Formula  Space group  Case  Functional  Result  observed
Mg$_2$GeO$_4$  Imma, orthorhombic  T/K = 600  DFT-r2SCAN  cubic anharmonic force as a percentage of the harmonic force at classical thermal displacements 20; 4ph percentage of the scattering rate of heat-carrying modes 6; Wigner coherence term as a percentage of total κ$_L$ 9  -
MoPO5  C2/c  at 6 GPa  DFT-r2SCAN  distance from P to its farthest first-shell neighbor 1.530 Å; ΔV/V$_0$ -8.530 %  -
Eu3Ni6Si2  Im-3m  -  DFT-r2SCAN  number of electrons outside the atoms per formula unit 0.03  -
SrO3  Aea2  at 300 K  DFT-r2SCAN  median speed of heat-carrying phonons 2.5 km/s  -
MoPd$_5$Au$_2$  I4/mmm, tetragonal  -  r2SCAN+SOC  magnetic anisotropy constant K 0.069 MJ/m³; MCA energy 0.054 meV per magnetic atom  -
Mn$_2$Fe(CN)$_6$  P$\bar{3}$1m, trigonal  -  DFT-r2SCAN  ab-plane effective electron mass 3.3 m0; electron effective mass along c 6.3 m0  -
ZrPd$_4$As$_2$  P4$_2$/mnm, tetragonal  -  DFT-r2SCAN  size of the As NMR quadrupolar coupling C$_Q$ 44.2 MHz; highest nuclear quadrupole resonance frequency of arsenic 22.2 MHz  -
VFe$_6$Rh  P4/mmm, tetragonal  -  DFT-r2SCAN  bulk modulus 179 GPa  -
PtAg$_3$  Pm$\bar{3}$m, cubic  -  DFT-r2SCAN  electronic density of states near the Fermi level (within about 0.4 eV) 0.297 states/eV per atom  -
UCuAsN  P4/nmm  -  DFT-r2SCAN  per-atom electron population of the occupied As(4s) states 1.5; mean energy of the filled arsenic 4s states measured from the Fermi level -11.46 eV; per-atom electron population of the occupied As(4p) states 3.8; mean energy of the filled arsenic 4p states measured from the Fermi level -3.46 eV; per-atom electron population of the occupied N(2p) states 3.6; mean energy of the filled nitrogen 2p states measured from the Fermi level -4.04 eV  -
Lu$_7$ScNb$_8$C$_{16}$  P$\bar{1}$, triclinic  spin polarisation off  DFT-r2SCAN  cell volume per atom 12 Å³ per atom  -
LaFe4Sb12  Im-3  -  DFT-r2SCAN  heat of formation -0.1 eV atom⁻¹  -
LaCo$_2$GeB  I4mm, tetragonal  -  DFT-r2SCAN  cell volume per atom 15 Å³ per atom  -
Im-3m Ta(110) on I4/mmm Sr2TiO4(001)  -  -  r2SCAN+rVV10  minimum interfacial distance 2.00 Å; interface dipole 3.71 eV  -
TmCuW$_2$O$_8$  P2/c, monoclinic  -  DFT-r2SCAN  phonon free energy F$_{ph}$(50 K) 67 meV atom⁻¹; phonon free energy F$_{ph}$(100 K) 64 meV atom⁻¹; phonon free energy F$_{ph}$(200 K) 53 meV atom⁻¹; phonon free energy F$_{ph}$(298 K) 34 meV atom⁻¹; phonon free energy F$_{ph}$(600 K) -59 meV atom⁻¹; phonon free energy F$_{ph}$(1000 K) -238 meV atom⁻¹  -
Ti(IO$_3$)$_4$  P$\bar{1}$, triclinic  electrons in the conduction band  HSE06+SOC  thermopower at 900 K for a doping level of 1e+18 cm⁻³ -671 μV/K; thermopower at 900 K for a doping level of 1e+19 cm⁻³ -473 μV/K; thermopower at 900 K for a doping level of 1e+20 cm⁻³ -282 μV/K; thermopower at 900 K for a doping level of 1e+21 cm⁻³ -125 μV/K  -
Ag$_6$ZnF$_8$  R$\bar{3}$, rhombohedral  -  DFT-r2SCAN  ab-plane effective electron mass 0.48 m0; electron effective mass along c 0.53 m0  -
ZrCo  Cmcm, orthorhombic  -  DFT-r2SCAN  cell volume per atom 16 Å³ per atom  ZrCo (Pm-3m): volume 16.09 Å³/atom (diffraction)
2H-WS$_2$  -  As$_{i}$ center  r2SCAN+rVV10 with HSE06 band edges  relaxation energy for hole capture in charge state 0 0.04 eV; emission FWHM at 300 K for hole capture in charge state 0 0.11 eV  -
Ag$_5$Mg$_3$F$_{12}$  P$\bar{6}$2m, hexagonal  -  DFT-r2SCAN  G 22.2 GPa; Young's modulus E 60.8 GPa; Poisson's ratio ν 0.37; theoretical density 5.46 g cm⁻³; hydrostatic bulk modulus 77.7 GPa  -
Ca2HfS4  I4/mmm  -  MACE-MPA-0 (machine-learned potential)  frequency of the lowest Γ-point optical mode (negative values denote imaginary frequencies) -93.56 cm^-1  -
CoTiO$_3$  R$\bar{3}$, rhombohedral  -  vdW-DF3-opt2  heat of formation -2.3 eV atom⁻¹  formation enthalpy -1207 kJ/mol (298 K)
AgZn$_3$ScSe$_5$  P3m1, trigonal  -  r2SCAN+rVV10  theoretical density 5.56 g cm⁻³; energy above the convex hull of competing phases 28 meV atom⁻¹; energy of cohesion 3.58 eV atom⁻¹  -
Ta$_5$As$_4$  I4/m, tetragonal  -  r2SCAN+rVV10, from the Fermi surface  ⟨ħω_p⟩ 2.71 eV  -